## Ti3Ni4As4 (space group I-42m)
r2SCAN results
formation energy: -0.8 eV atom⁻¹

## In$_{3}$Rh$_{2}$ (space group P$\bar{3}$m1)
r2SCAN results
modulus of rigidity (G): 47.0 GPa
Young's modulus E: 126 GPa
Poisson ratio (ν): 0.34
theoretical density: 9.54 g/cm^3
inverse volume compressibility: 129 GPa
universal elastic anisotropy (A$_{U}$): 0.28

## diamond cubic Si, complex formed by N at a substitutional site and As at a substitutional site (N$_\text{Si}$–As$_\text{Si}$)
HSE06 results
defect magnetic moment μ in the q = 0 state: 0 μB

## LaSrAsSe (space group R3m)
r2SCAN+rVV10 results
u$_{rms}$ of Se along c at 298 K: 0.091 Å
Se RMS displacement ⊥ c at 298 K: 0.094 Å

## Ga$_{6}$La (space group P4/mmm)
PBEsol results
frequency of the lowest Γ-point optical mode (negative values denote imaginary frequencies): -56.61 1/cm

## Sc$_{6}$CP$_{2}$Se$_{3}$ (space group C2/m)
r2SCAN results
C46: -5.2 GPa

## Au (space group Im$\bar{3}$m), (110)-oriented surface, Au-terminated, with Au beneath
r2SCAN results
shift of the outer Au atoms toward the vacuum, relative to the slab midplane: -0.03 Å

## MgZn$_{2}$Si$_{2}$O$_{7}$ (space group P$\bar{4}$2$_{1}$m)
SevenNet-0 (machine-learned potential) results
frequency of the lowest Γ-point optical mode (negative values denote imaginary frequencies): -172.0 1/cm

## BiSiTe3 (space group R-3)
r2SCAN+rVV10 and r2SCAN results
main Raman peak position: 110 1/cm
strongest Raman peak area as % of total spectral area: 54
scattering efficiency per unit path length and solid angle of the strongest Raman peak: 33000 ×10⁻⁹ per cm per sr
total Raman efficiency S$_{tot}$: 62000 ×10⁻⁹ per cm per sr
average electronic dielectric constant: 13.13

## OF$_{2}$ (space group Pnma), under an applied pressure of 8 GPa
HSE06+D3(BJ) results
computed min. direct gap: 5.000 eV

## glassy Si$_{0.38}$Ti$_{0.38}$Hf$_{0.24}$O$_{2}$
r2SCAN+rVV10 results
remark: a learned potential made the glass
density (d): 4.559 g/cm^3
elastic modulus: 109.262 GPa
average cation coordination: 5.010
mean bond length: 1.882 Å
formation energy: -3.239 eV atom⁻¹

## Sn$_{5}$Ge$_{2}$Si$_{5}$ (space group Pm)
SevenNet-l3i5 (machine-learned potential) results
K$_{0}$: 58 GPa

## RbZnNpTe3 (space group Cmcm)
r2SCAN+rVV10 shifted to the HSE06 gap results
index of refraction along a at a wavelength of 589 nm: 2.43
refractive index n$_{b}$ at 589 nm: 2.61
refractive index along the c axis at 589 nm: 2.96

## TiMnBa$_{2}$O$_{6}$ (space group Fm$\bar{3}$m)
r2SCAN+U shifted to the HSE06 gap results
E$_{onset}$ (direct absorption, α = 10/μm): 3.03 eV
α at 589 nm (direct transitions only): 0.00 per μm
ideal solar cell efficiency η (thickness L = 0.5 μm, direct absorption): 5.4 %

## ordered SiSe$_{1.75}$S$_{0.25}$ (space group P3m1)
r2SCAN+D3(BJ) results
average electron effective mass: 0.38 m₀

## Pd$_{2}$LaCaAs$_{2}$ (space group P$\bar{3}$m1), neutral vacancy on the Ca sublattice (V$_\text{Ca}$), 24-atom cell, chemical potentials of the pure elements
r2SCAN+SOC results
formation enthalpy: 4.3 eV

## chalcopyrite CdSiP$_{2}$, P interstitial (P$_\text{i}$), growth conditions giving the lowest defect formation energy
r2SCAN with HSE06 band edges results
formation energy ΔE$_{f}$ with the Fermi level at the center of the bandgap: 2.89 eV

## Ga$_{2}$InBAs$_{3}$P (space group Cm)
PET-OMat-S (machine-learned potential) results
formation energy: -0.1 eV atom⁻¹

## W$_{2}$Ti$_{2}$C$_{3}$ (space group I4/mmm)
PBEsol+DMFT results
largest long-lived d-shell local moment in the paramagnetic state: 0.127 μB
maximum equal-time d-shell moment: 1.568 μB
ratio of the quasiparticle effective mass to the band mass: 1.097

## wurtzite ZnO, +3.6% shear, axes [1$\bar{1}$00] and [11$\bar{2}$0]
r2SCAN results
strain energy: 1.967 meV/atom
stress in shear: 1.492 GPa

## AlVB$_{4}$ (space group Immm)
r2SCAN results
abs(C$_{Q}$) for Al: 2.72 MHz
highest-frequency Al NQR line: 0.803 MHz
B-site V$_{zz}$: 0.91 ×10²¹ V/m²
EFG asymmetry parameter η at the B site: 0.30
abs(C$_{Q}$) for B: 0.895 MHz
highest-frequency B NQR line: 0.454 MHz

## InCuTeS (space group Cc), at T = 300 K
r2SCAN+rVV10 results
κ$_{lat}$: 5.9 W/mK
lattice thermal conductivity κ$_{l}$ in the absence of isotopic disorder: 6.0 W/mK
phonon thermal conductivity κ$_{ph}$ in grains of size 100 nm: 2.8 W/mK
lattice heat diffusivity: 3.8 mm²/s
volumetric heat capacity at constant volume: 1.56 MJ/(m³ K)
anharmonic linewidth/frequency (heat-capacity-weighted, %): 1.6

## ordered Hg$_{0.25}$Zn$_{0.75}$Te (space group Pmn2$_{1}$), vacancy on the Hg sublattice (V$_\text{Hg}$)
r2SCAN+rVV10 with HSE06 band edges results
remark: further charges may be stable
number of unpaired electrons per defect of charge 0: 0.00
number of unpaired electrons per defect of charge -1: 1
number of unpaired electrons per defect of charge -2: 0.00

## Co1 Ga5 Sm1 (space group P4/mmm, No. 123)
r2SCAN results
average Bader charge of Sm: 1.28 e
average Bader charge of Co: -0.55 e
average Bader charge of Ga: -0.15 e

## YBi2InO6 (space group P21/c), at 600 K
r2SCAN results
third- to second-order force ratio F$_{3}$/F$_{2}$ in percent at classical thermal displacements: 23
four-phonon percentage of the total scattering rate of heat-carrying phonons: 23
percentage of κ$_{lat}$ carried by phonon coherences: 32

## cubic RbCl(110) grown on orthorhombic Ag$_{3}$PS$_{4}$(100), fit 3
r2SCAN+rVV10 with HSE06 band edges results
valence band step from Ag$_{3}$PS$_{4}$ to RbCl: -2.44 eV
conduction band step from Ag$_{3}$PS$_{4}$ to RbCl: 1.55 eV

## m-HfO$_{2}$, complex formed by Li in an interstitial position and a vacancy on the Hf sublattice (Li$_\text{i}$–V$_\text{Hf}$)
r2SCAN results
remark: the host may rearrange around v_Hf–Li_i(+1)
charge-state transition level (-1/+1) referenced to the VBM: 0.67 eV

## Ag$_{3}$PtSr$_{2}$ (space group Cm)
r2SCAN results
intensity reflection coefficient at 450 nm: 46 %
intensity reflection coefficient at 550 nm: 56 %
intensity reflection coefficient at 633 nm: 55 %
intensity reflection coefficient at 650 nm: 54 %

## glassy Sn$_{0.51}$In$_{0.41}$W$_{0.08}$O$_{1.875}$
r2SCAN+rVV10 results
remark: a learned potential made the glass; this method failed its lab check; its conductivities tend to be low
thermal conductivity at 300 K from Allen-Feldman theory: 0.739 W/mK
thermal diffusivity α at 300 K: 0.307 mm²/s

## Ca3SnF2 (space group Cmcm)
PBEsol results
frequency of the lowest Γ-point optical mode (negative values denote imaginary frequencies): 47.51 1/cm

## SnZr$_{2}$Sc (space group P4/mmm)
r2SCAN results
formation energy: -0.4 eV atom⁻¹

## baddeleyite (ZrO$_{2}$)
HSE06 results
computed min. direct gap: 5.217 eV
measured: smallest direct gap 5.3 eV (monoclinic, electron energy loss spectroscopy)